Simulation summary

PdSbAs in P2₁3
functional: hybrid DFT (HSE06)
calculated band gap in the presence of spin-orbit coupling: 0.00 eV

FeSi-type PtAl, uniaxial strain ∥ [111]: +3.6%
functional: DFT (PBEsol)
lowest ω_opt(Γ) (< 0 if imaginary): 92.66 cm⁻¹

alpha-rubidium telluride in Pnma
functional: r2SCAN+rVV10
energy above hull (E_hull): 0.0 meV atom⁻¹
cohesive energy of the solid: 2.59 eV/atom
mass per unit volume: 3.68 g/cm3
energy of formation including the spin-orbit interaction: -1.193 eV/atom
experiment: Rb2Te (phase not stated): density = 3.62 g/cm³ (pycnometric)

beryllium in P6₃/mmc
functional: HSE06+D3
average volume per atom: 7.4 Å³ per atom
experiment: volume = 8.11 Å³/atom (diffraction)

SrGdF₅ in P4/mmm
functional: SevenNet-0+D3(BJ) (machine-learned potential)
remark: without LO-TO splitting
highest-frequency Γ mode without LO–TO splitting: 416 cm⁻¹

BaSr₄Au₂O₈ in I4/mmm, Li_Sr center
functional: r2SCAN with HSE06 band edges
remark: further charges may be stable
unpaired-electron count n_unp at a net charge of 0: 1
unpaired-electron count n_unp at a net charge of -1: 0.00

PdTcO5 in P1
functional: hybrid DFT (HSE06)
calculated Eg^dir: 2.29 eV

body-centered cubic W(110) on top of TaAs₂(201̄)
functional: r2SCAN+rVV10
interfacial work of separation: 3.53 J/m^2
shortest distance across the interface: 2.45 Å
contact potential: -0.211 eV

Pt₂RhCo₄Ni in P4/mmm
functional: vdW-DF-C09
calculated band gap: 0.00 eV

In₃Ga₂AlP₆ in C222
functional: DFT (PBEsol)
lowest ω_opt(Γ) (< 0 if imaginary): 72.62 cm⁻¹

Mn₃SnO₈ in P6₃mc, 600 K
functional: r2SCAN+U
lattice thermal conductivity along the a axis: 13 W/(m·K)
b-axis lattice thermal conductivity: 13 W/(m·K)
lattice thermal conductivity along [001]: 9.6 W/(m·K)

Sr₄Cu₂O₇ in P2₁/c, Hᵢ center
functional: r2SCAN with HSE06 band edges
E(+1/0) - E_VBM: 1.51 eV
E_CBM - E(+1/0): 0.66 eV

Au₄FBr₃ in Cmm2, neutral V_Au center (next to 1 F), 32-atom cell, μi = μi(pure element)
functional: rev-vdW-DF2
remark: doubtful: it includes the strain energy of another functional's geometry
ΔEf: -0.27 eV

hexagonal americium triiodide
functional: r2SCAN+rVV10
μ0M: 0.40 T
spin polarisation at the Fermi level: 100 %

ordered Sn₃AsTe₀.₅Se₁.₅ in C2/m
functional: r2SCAN+rVV10
plasma energy: 4.24 eV
vF,rms: 6.73 ×10⁵ m/s
λ × ρ0: 19.8 ×10⁻¹⁶ Ω m²
minimum plasma frequency: 3.77 eV
plasma frequency along the direction where it is highest: 4.51 eV
resistivity–mean free path product along the best axis: 17.9 ×10⁻¹⁶ Ω m²

C11H13ClN2O2 in P21, N vacancy
functional: hybrid DFT (HSE06)
E(0/-1) - E_VBM: 3.12 eV
E_CBM - E(0/-1): 1.05 eV

BaTe2 in C2/m
functional: r2SCAN+rVV10
nearest-neighbour spacing d(Te–Te): 2.83 Å
minimum Ba–Te interatomic distance: 3.53 Å

CuGa2AsTe2 in I-4m2
functional: r2SCAN+rVV10 and r2SCAN
electron Fröhlich coupling constant: 0.052
stabilisation energy of the electron polaron: 1.5 meV
polaron mass for electrons: 0.052 m0
hole Fröhlich coupling constant: 0.127
Eb (hole polaron): 3.6 meV
m* (hole polaron): 0.31 m0

a-TiO₂/GaN heterojunction
functional: r2SCAN with hybrid band edges
remark: a learned potential made the glass; this method failed a lab check: barrier for electrons
conduction-band offset ΔEc (TiO₂ minus GaN): 0.583 eV
experiment: the interface of GaN with TiO2: conduction band offset = 0.34 eV (GaN's edge is the higher, oxidised Ti film, XPS)

Ag₂FeF₈ in P3̄m1
functional: r2SCAN+U
remark: elastically unstable
stiffness coefficient c11: 65.8 GPa
stiffness coefficient c12: 129 GPa
stiffness coefficient c13: 37.0 GPa
stiffness coefficient c33: 212 GPa
stiffness coefficient c44: 12.2 GPa
stiffness coefficient c14: 0.3 GPa

HgTiI₃ in P6̄c2
functional: r2SCAN+U+rVV10 shifted to the HSE06 gap
calculated onset energy in excess of the band gap Eg: 0.15 eV
energy at which direct absorption first reaches 10 per micrometre: 1.98 eV
optical absorption coefficient for vertical transitions at a wavelength of 589 nm: 10 per μm
photovoltaic efficiency limit of a 0.5 μm film from direct optical transitions: 27.3 %

HfPt₂Zn in P4/mmm
functional: DFT-LDA
lowest ω_opt(Γ) (< 0 if imaginary): 62.57 cm⁻¹

Tb2MgPd2 in P4/mbm
functional: DFT (r2SCAN)
Vzz at the Mg nucleus: 0.96 ×10²¹ V/m²
magnesium electric field gradient (EFG) asymmetry parameter: 0.00
abs(CQ) for Mg: 4.61 MHz
highest Mg NQR frequency: 1.38 MHz
Vzz at the Pd nucleus: 7.75 ×10²¹ V/m²
palladium electric field gradient (EFG) asymmetry parameter: 0.52

Y₄SiSbTe₂ in P2/m
functional: r2SCAN+rVV10
ε2^inter(3 eV): 7.6
ε2^inter(5 eV): 10